rhombohedral ordered Hg0.8Zn0.2Se0.4Te0.6 in R3m, -3% biaxial strain in (11-20), no Poisson relaxation by Stillinger-Weber (force field) => lowest zone-center optical phonon frequency (negative if imaginary) 23.54 1/cm
trigonal ordered Ba0.5Sr0.5CuGa in P-3m1 by PBEsol => mean atomic volume 24 Å3/atom
PdFe8 in I4/mmm by r2SCAN => crystallographic density Dx 8.370 g cm⁻³, mean NN distance 2.464 Å, unit-cell parameter a 8.709 Å, c-axis lattice parameter 2.894 Å, mean distance between the iron site and the 12 closest atoms 2.628 Å
tetragonal HfRh4Ga3 in P4/mmm by r2SCAN => DOS at the Fermi level (SOC included) 0.36 per eV per atom
hexagonal Ta2CSb in P6_3/mmc by HSE06 => mean atomic volume 16 Å3/atom
C25H32F6NO2PRu in P1 by HSE06 => calculated Eg 4.2 eV
rhombohedral SrAlGaB2O7 in R3 by HSE06 => lowest zone-center optical phonon frequency (negative if imaginary) 31.47 1/cm
wurtzite zinc monoxide, lanthanum diffusing interstitially, charge state +3 by HSE06 (remark: In r2SCAN a form with the displaced host atom further from the guest, or the host further rearranged, lies up to 0.5 eV below the lowest compact form; this method missed its lab check) => E_mig for diffusion in three dimensions 1.27 eV
tetragonal ThCmO4 in I4_1/amd by r2SCAN => total magnetization 0.00 μB per formula unit
orthorhombic Zr2Al3 in Fdd2 by r2SCAN => ΔEf -0.6 eV per atom; vs experiment: formation enthalpy -298 kJ/mol (orthorhombic Al3Zr2 type (oF40), 298 K, solution calorimetry in liquid Al)
tetragonal Ca2ZnSi2O7 in P-42_1m by r2SCAN => principal component of the electric field gradient at the calcium site -2.84 ×10²¹ V/m², asymmetry parameter η of the Ca EFG tensor 0.43, magnitude of e²qQ/h at the Ca site 2.80 MHz, highest pure quadrupole resonance frequency of calcium 0.589 MHz, principal component of the electric field gradient at the zinc site 1.33 ×10²¹ V/m², asymmetry parameter η of the Zn EFG tensor 0.00
wurtzite AlN in P63mc by r²SCANh => C33 390 GPa, C44 126 GPa, C66 138 GPa; vs experiment: C33 388.5 GPa (single crystal, 300 K), C44 118 GPa, C66 135 GPa (wurtzite, 300 K)
triclinic C22H16F6O2S2 in P-1 by r²SCAN+rVV10 => average Bader charge of C 0.23 e, average Bader charge of H 0.06 e, average Bader charge of O -1.16 e, average Bader charge of S 0.14 e, average Bader charge of F -0.68 e
triclinic Na2Cu5Si4O14 in P-1 by PBEsol+U => ε_inf 3.61, ionic dielectric constant 2.88, index of refraction (n) 1.90, n_max − n_min 0.277, sub-bandgap reflectance 0.096, αel 33.6 Å³ per formula unit
orthorhombic Ag2HgSnSe4 in Pmn2_1, conduction-band electrons by r²SCAN + spin-orbit coupling (remark: The undoped crystal's own electrons and holes change the coefficient by 10 μV/K or more up to 10¹⁸ per cm³ at 300 K, up to 10¹⁹ at 600 K and up to 10¹⁹ at 900 K, and the second set's often at heavier doping and lower temperature too. Those values hang on the gap, and on giving electrons and holes the same relaxation time. r2SCAN usually makes a gap too narrow. HSE06 gives these bands a gap of 0.41 eV) => thermopower S with 1e+18 carriers/cm³ at 300 K -67 μV K⁻¹, thermopower S with 1e+19 carriers/cm³ at 300 K -49 μV K⁻¹
monoclinic La4Ni3C5 in C2/m by r2SCAN => plasma frequency 2.04 eV, rms Fermi velocity ⟨v_F²⟩^(1/2) 2.36 ×10⁵ m/s, product of electrical resistivity ρ and carrier mean free path λ 29.8 ×10⁻¹⁶ Ω m², smallest principal plasma frequency 1.35 eV, maximum plasma energy ħω_p 2.53 eV, best-axis ρλ 20.2 ×10⁻¹⁶ Ω m²
cubic SrAg in Pm-3m, cell parameters taken from SrMg by r2SCAN => dimensionless electron–phonon coupling λel-ph 1.022, electron MFP at 300 K 2.935 nm
hexagonal TiCoIn in P-62m by r2SCAN => mean atomic volume 16 Å3/atom
triclinic Sr3Ge2B6O16 in P-1, oxygen-site vacancy, crystallographic site 2i, (x, y, z) = (0.33, 0.93, 0.2) by DD-RSH-CAM (remark: further charges may be stable) => trap level Et − Ev (+2/0) 5.53 eV, trap depth Ec − Et (+2/0) 3.42 eV
monoclinic Mg2CuGa2 in C2/m by r2SCAN => C_abs/V of a small sphere in water (400–700 nm) 11 μm²/μm³, C_abs/V of a small sphere in water (700–1350 nm) 4.1 μm²/μm³
monoclinic Fr2AmB2O7 in C2/c by r2SCAN => B–O nearest-neighbor distance 1.35 Å, Am–O nearest-neighbor distance 1.79 Å, Fr–O nearest-neighbor distance 3.09 Å
tetragonal LiPN2 in I-42d by r2SCAN => largest component of the Pockels tensor 0.81 pm/V, maximum electro-optic figure of merit n³r 6.53 pm/V, maximum n³r/ε with ε along the applied field 0.81 pm/V
tetragonal TiRu3Al2 in P4/mmm by r2SCAN => titanium 3d occupation number per atom 2.7, occupied Ti 3d band center relative to the Fermi level -2.29 eV, ruthenium 4d occupation number per atom 7.5, occupied Ru 4d band center relative to the Fermi level -2.20 eV, aluminum 3p occupation number per atom 2.0, occupied Al 3p band center relative to the Fermi level -3.53 eV
P4mm BaTiO3(110) on P3121 BaZnO2(01-12) by r²SCAN+rVV10 with HSE06 band edges => valence-band edge of BaTiO3 above that of BaZnO2 -0.86 eV, conduction-band edge of BaTiO3 above that of BaZnO2 -1.56 eV